DFT results

famatinite Cu₃SbS₄, ε_biax = +1.5% in the (001) plane, all other strains zero; DFT-LDA (remark: doubtful); density of states within about 0.2 eV of the Fermi energy: 0.301 states/eV per atom
Ge4Se3S [Pm]; r2SCAN+rVV10; average volume per atom: 23.0 A^3/atom
CuAsN2 [I-42d]; PET-MAD-S 1.6 (machine-learned potential); isotropic shear modulus μ (Hill approximation): 76.07 GPa; Young's modulus E in the Hill approximation: 197.6 GPa; elastic stiffness coefficient c11: 222.3 GPa; elastic stiffness coefficient c12: 134.6 GPa; elastic stiffness coefficient c13: 129.2 GPa; elastic stiffness coefficient c33: 242.6 GPa
tetragonal BePd₃H [#123]; r2SCAN meta-GGA; total magnetic moment per atom: 0.00 Bohr magnetons per atom
NaCl-type lithium bromide; PET-OMAD-S (machine-learned potential); average volume per atom: 19.8 A^3/atom [experiment: volume 20.81 Å³/atom (diffraction)]
hexagonal HfC₂ [#191], at the lattice parameters of HfB₂; r2SCAN meta-GGA; density of states within about 0.2 eV of the Fermi energy: 0.284 states/eV per atom; mean magnitude of the group velocity on the Fermi surface: 8.530 10⁵ m/s
B2 NiAl [Pm-3m]; DFT-LDA; density of states within about 0.4 eV of the Fermi energy: 0.415 states/eV per atom
tetragonal SrRe₂O₈ (strontium perrhenate) [#125]; r2SCAN meta-GGA; density ρ: 4.21 g/cm³; E_compound − E_competing phases: 8 meV atom⁻¹; cohesion energy: 5.79 eV atom⁻¹ [experiment: SrRe2O8 (phase not stated): density 4.95 g/cm³]